Simulation summary

When rhombohedral KNbO3 in R3m is calculated with DFT-r2SCAN, the cell volume per atom is 13 Å³/atom. As measured, KNbO3 (P4mm) has a volume of 12.98 Å³/atom (diffraction).
When Zn5Al3 in Cmmm, No. 65 is calculated with DFT-r2SCAN, the unscreened Drude plasma energy is 11.22 eV, the smallest principal Drude plasma energy ħω_p is 10.94 eV, the lowest-energy plasmon is 13.92 eV, the negative of the ratio of the real to the imaginary part of the permittivity at 633 nm is 1.3, the solar absorptance of an opaque sample is 11 % and the daylight transmission at 10 nm thickness is 13 %.